Simulation summary

crystal; symmetry; system; functional; remark; result; observed
NaBa2O; Cmme; (021) surface plane; r2SCAN+rVV10; -; specific surface energy 0.30 J m-2; -
monoclinic ZnWO4; -; -1% uniaxial strain along [001]; DFT (r2SCAN); -; V/N 11.0 Å³ per atom; unstrained ZnWO4 (P2/c): volume 11.07 Å³/atom (293 K, diffraction)
corundum (Al2O3); -; Cu–Mg defect pair (Cu_{i}–Mg_{Al}); DFT (r2SCAN); "the host may rearrange around Mg_Al–Cu_i(-2); Mg_Al–Cu_i can rearrange into a lower defect"; metastable (-/2-) level relative to the valence band maximum 6.31 eV; -
Ba3Sn2O5S2; I213; -; r2SCAN+rVV10; -; V/N 22.1 Å³ per atom; -
Ta4InGeC2; P-6m2; -; DFT (r2SCAN); -; "indium electric field gradient (V_zz) -19.8 ×10²¹ V/m²; EFG asymmetry parameter η at the In site 0.00; absolute value of the nuclear quadrupole coupling constant of indium 369 MHz; highest NQR transition frequency for In 61.5 MHz; germanium electric field gradient (V_zz) -11.3 ×10²¹ V/m²; EFG asymmetry parameter η at the Ge site 0.00"; -
MnCo2PtN; P4/mmm; -; r2SCAN + spin-orbit coupling; -; "orbital magnetic moment of cobalt with spins along c 0.065 Bohr magnetons; orbital magnetic moment of platinum with spins along c 0.074 Bohr magnetons; orbital magnetic moment of nitrogen with spins along c 0.003 Bohr magnetons"; -
Rb2Cd2TeO6; C2/m; -; DFT (r2SCAN); -; "Rb 4p PDOS per atom integrated over occupied states 6.0; centroid of the occupied Rb 4p PDOS (E_VBM = 0) -9.89 eV; Cd 4d PDOS per atom integrated over occupied states 9.9; centroid of the occupied Cd 4d PDOS (E_VBM = 0) -6.49 eV; Te 5s PDOS per atom integrated over occupied states 0.7; centroid of the occupied Te 5s PDOS (E_VBM = 0) -9.02 eV"; -
Ag2MnPuO6; P-1; -; r2SCAN+U; -; "silver electric field gradient (V_zz) 5.95 ×10²¹ V/m²; EFG asymmetry parameter η at the Ag site 0.73; manganese electric field gradient (V_zz) 1.29 ×10²¹ V/m²; EFG asymmetry parameter η at the Mn site 0.04; absolute value of the nuclear quadrupole coupling constant of manganese 10.3 MHz; highest NQR transition frequency for Mn 3.08 MHz"; -
YScGe2O7; C2; electrons; r2SCAN + spin-orbit coupling; -; "(PF/τ)_max (300 K) 2.9 ×10¹⁰ W/(m K² s); (PF/τ)_max (600 K) 7.7 ×10¹⁰ W/(m K² s); (PF/τ)_max (900 K) 13 ×10¹⁰ W/(m K² s)"; -
LuFe2O4; P1; -; r2SCAN+U; -; "average volume of lutetium atoms by Bader partitioning 11.9 Å3; average volume of iron atoms by Bader partitioning 9.8 Å3; average volume of oxygen atoms by Bader partitioning 13.7 Å3"; -
Co6Fe3Al2In; Immm; -2.25% uniaxial strain along [100]; GAM; -; "electronic density of states near the Fermi level (within about 0.4 eV) 0.558 states/eV per atom; spin polarisation near the Fermi level -32.49 %; largest on-site spin moment 2.913 Bohr magnetons"; -
Cu2Au6Ga; P42/mnm; -; DFT (r2SCAN); -; "average Bader charge of Cu 0.40 e; average Bader charge of Au -0.27 e; average Bader charge of Ga 0.82 e"; -
BeB2S4; Pc; -; Boltzmann equation in r2SCAN; -; "off-diagonal fraction κ_OD/κ_L at 300 K (BTE, r2SCAN) 0.34 %; anisotropy factor κ_lat(max)/κ_lat(min) at T = 300 K from the BTE with the r2SCAN meta-GGA 1.31; smallest eigenvalue of the κ_L tensor at 300 K (r2SCAN-BTE) 37.64 W/m·K; average frequency-normalised phonon linewidth at 300 K (Boltzmann transport, r2SCAN) 0.39 %; mean phonon thermal conductivity at 300 K calculated with the r2SCAN functional 43.1 W/m·K"; -
nickel monoboride (010) [Cmcm] on top of AlGaAs2(100) [P-4m2] [zincblende (110)]; -; -; r2SCAN+rVV10; this method failed a lab check: work of separation; interface separation energy 1.33 J m-2; -
NiGe; P63/mmc; -; DFT (r2SCAN); metallic, and in good metals electrons carry most of the heat; "K/μ 2.73; longitudinal sound velocity v_L 5.39 km s⁻¹; transverse speed of sound 2.68 km s⁻¹; v_m 3.00 km s⁻¹; Θ_D 373 K; minimum lattice thermal conductivity κ_min 1.0 W/m·K"; -
SrAg2SnS4; I222; -; DD-RSH-CAM with spin-orbit coupling; -; theoretical band-gap energy 1.59 eV; -
Te3Br; P-1; -; r2SCAN+rVV10 shifted to the HSE06 gap; -; "theoretical excess of the optical onset over the energy gap 0.26 eV; direct absorption onset at α = 10 μm⁻¹ 1.81 eV; direct absorption coefficient at 589 nm 33 per μm; theoretical maximum power conversion efficiency of a 0.5 μm thick solar cell from direct absorption 25.8 %"; -
BaMgBe2(BO3)2F2; P-3c1; -; r2SCAN shifted to the HSE06 gap; -; "refractive index perpendicular to the c axis at 589 nm 1.66; refractive index n_c at 589 nm 1.62"; -
ScCoP; Pnma; -; r2SCAN + spin-orbit coupling; -; spin contribution to the magnetization 0.25 T; -
MgNiPdZn; F-43m; -; DFT (r2SCAN); -; "net magnetization 0.054 T; Fermi-level spin polarization -7 %"; -
TiWCrMn; F-43m; -; DFT (r2SCAN); -; "volume-normalized absorption cross section of a small nanosphere in water (400–700 nm) 7.3 μm²/μm³; volume-normalized absorption cross section of a small nanosphere in water (700–1350 nm) 4.4 μm²/μm³"; -
Zr2Ni2Cu; P4/mbm; -; DFT (r2SCAN); -; "hyperbolic bandwidth 0.00 eV; average imaginary part of the interband relative permittivity (800–2500 nm) 38"; -
LiBiO2; Ibam; -; hybrid DFT (HSE06); -; "theoretical smallest direct gap 3.17 eV; theoretical fundamental gap including spin–orbit effects 2.98 eV"; -
a-Ti0.5Zr0.36Si0.14O2; -; -; r2SCAN+rVV10; a learned potential made the glass; volumetric mass density 4.28 g cm⁻³; -